First-principles data

- Ga3In2N5 (I-4m2): PBEsol+D3 theoretical band gap 0.59 eV; vs experiment: Ga3In2N5 (alloy, P63mc): band gap 2.05 eV (film, optical transmission)
- CHfZr2 (C2/c): HSE06 theoretical band gap 0.00 eV
- Ba3Ir2O9Sc (P-3m1): HSE06 theoretical band gap 0.42 eV
- TlGeGaF6 (P3): DSH theoretical band gap 7.70 eV